DFT results

- VSe2Br2 [P-1]: r2SCAN+rVV10 E_hull 68 meV atom⁻¹, cohesive energy of the solid 3.39 eV per atom, theoretical density 4.87 g/cm³
- HfCoRhAl [F-43m]: r2SCAN largest sphere-integrated spin magnetic moment 1.37 μB
- CaCu4Tl [F-43m]: r2SCAN D(E) averaged from about 0.2 eV below to about 0.2 eV above EF 0.463 states/eV per atom
- BaAu6Al2Sn2 [P-1]: r2SCAN nearest-neighbour Au–Al distance 2.49 Å, nearest-neighbour Au–Sn distance 2.77 Å, nearest-neighbour Ba–Au distance 3.41 Å
- Al2Ge5O13 [P-1]: r2SCAN+rVV10 rigidity modulus 153 GPa, Young's modulus 381 GPa
- SrCaGeS4 [P21/m]: HSE06 optical dielectric constant 4.54, refractive index 2.13, n_max − n_min 0.017, reflectivity below the band gap 0.130, electronic contribution to the polarizability 21.9 Å³ per formula unit
- orthorhombic strontium zirconate [Pnma], Cr replacing Zr (Cr(Zr)): HSE06 (+2/+1) thermodynamic transition level above the valence band edge 0.56 eV, (+2/+1) thermodynamic transition level below the conduction band edge 4.75 eV, (+1/0) thermodynamic transition level above the valence band edge 1.12 eV, (+1/0) thermodynamic transition level below the conduction band edge 4.19 eV, (0/−1) thermodynamic transition level above the valence band edge 1.76 eV, (0/−1) thermodynamic transition level below the conduction band edge 3.56 eV
- Mg2CdSeS2 [Cmc21]: HSE06 calculated minimum direct energy gap 3.45 eV
- ordered Ba0.5Ca0.5O2 [P-1], (001) surface plane, terminated by CaO2 over O, from the bulk band edges: HSE06 surface EA -0.1 eV
- Na2MgSiTe4 [I-42m], on the lattice of Na2MgSiSe4: MACE-MPA-0 (machine-learned potential) (remark: without LO-TO splitting) highest-frequency Γ mode without LO–TO splitting 346 cm⁻¹
- TaGaSeCl4 [C2], -3% uniaxial strain along [100]: r2SCAN+rVV10 cell volume per atom 26 Å³/atom
- Fe3RuO6 [Ia-3]: r2SCAN+U rigidity modulus 72 GPa, Young's modulus 194 GPa
- SrYIn2 [P4/mmm]: r2SCAN ε2^inter(0.5 eV) 15, ε2^inter(0.75 eV) 24, ε2^inter(1 eV) 21, ε2^inter(1.25 eV) 20, ε2^inter(1.5 eV) 22, ε2^inter(2 eV) 26
- SrYZn2 [P4/mmm]: r2SCAN ε2^inter(3 eV) 8.4, ε2^inter(5 eV) 4.4
- ordered BeSn0.5Ge0.5As2 [I-4]: r2SCAN ε(0) 13
- CoMoTeO6 [P21212]: r2SCAN+U+rVV10 cell volume per atom 13 Å³/atom; vs measured: volume 13.04 Å³/atom (298 K, diffraction)
- Be4Si3BC3N [P3m1]: HSE06 calculated band gap 1.0 eV
- TlH2AsO4 (thallium dihydrogen arsenate) [Fdd2]: r2SCAN with spin–orbit coupling VB spin splitting 5 meV, energy separation of the spin-split conduction bands 3 meV
- Y2Al [Pnma]: r2SCAN average Y Bader charge 1.18 e, average Al Bader charge -2.37 e
- Ti3Mn4Sb [Im-3m]: r2SCAN total magnetic moment per atom 0.8 μB/atom
- cotunnite-type lead fluoride: r2SCAN ε(0) 40; vs measured: PbF2 (phase not stated): static permittivity 26.3 (298 K)
- Pt5Ni [P4/mmm]: HSE06 D(E) averaged from about 0.2 eV below to about 0.2 eV above EF 0.547 states/eV per atom, spin polarisation near the Fermi level -44.45 %, largest local magnetic moment (spin contribution) 1.336 μB
- KSrCuI4 [P21/m]: r2SCAN+rVV10 K 3p PDOS per atom integrated over occupied states 6.0, occupied K 3p band centre relative to the VBM -14.04 eV, Cu 3d PDOS per atom integrated over occupied states 9.9, occupied Cu 3d band centre relative to the VBM -0.99 eV, I 5p PDOS per atom integrated over occupied states 5.6, occupied I 5p band centre relative to the VBM -2.54 eV
- CH2ClHgN5 [P21/c]: r2SCAN+rVV10 shifted to the HSE06 gap direct absorption edge (α = 1 μm⁻¹) 4.54 eV, calculated absorption edge offset above Eg 0.58 eV, direct absorption edge (α = 10 μm⁻¹) 5.09 eV, coefficient of direct absorption for 589 nm light 0.00 per μm, ideal solar cell efficiency for a 0.5 μm thick absorber with direct absorption only 0.0 %
- perovskite KMgF3 [Pm-3m], F vacancy: DD-RSH-CAM (+1/0) thermodynamic transition level above the valence band edge 10.15 eV, (+1/0) thermodynamic transition level below the conduction band edge 3.88 eV, (0/−1) thermodynamic transition level above the valence band edge 11.74 eV, (0/−1) thermodynamic transition level below the conduction band edge 2.30 eV
- CaCu5-type YNi5: r2SCAN cell volume per atom 13 Å³/atom; vs measured: volume 13.65 Å³/atom (diffraction)
- Li16Ta2ON8 [R-3]: r2SCAN shifted to the HSE06 gap direct absorption edge (α = 1 μm⁻¹) 4.64 eV, calculated absorption edge offset above Eg 0.13 eV, direct absorption edge (α = 10 μm⁻¹) 4.92 eV, coefficient of direct absorption for 589 nm light 0.00 per μm, ideal solar cell efficiency for a 0.5 μm thick absorber with direct absorption only 0.0 %
- Gd2GeBr2 [P-3m1]: r2SCAN+rVV10 nearest-neighbour Gd–Ge distance 2.90 Å, nearest-neighbour Gd–Br distance 2.97 Å
- CsFeCl4 (cesium tetrachloroferrate(III)) [Pnma]: r2SCAN+U+rVV10 and HSE06 position of the strongest infrared absorption band 372 cm⁻¹, integrated IR intensity (strongest peak) 198 km/mol, sum of IR intensities 696 km/mol, highest polar LO phonon frequency 415 cm⁻¹
- interface between RuAl(110) and HfO2(001) (baddeleyite type): r2SCAN+rVV10 with HSE06 band edges electron Schottky barrier 1.77 eV
- RbLiS [P4/nmm], electrons: r2SCAN with spin–orbit coupling S at carrier concentration 1e+18 cm⁻³ and T = 900 K -510 μV K⁻¹, S at carrier concentration 1e+19 cm⁻³ and T = 900 K -315 μV K⁻¹, S at carrier concentration 1e+20 cm⁻³ and T = 900 K -142 μV K⁻¹
- In5SnBi [P4/mmm]: r2SCAN average In Bader charge 0.09 e, average Sn Bader charge -0.14 e, average Bi Bader charge -0.29 e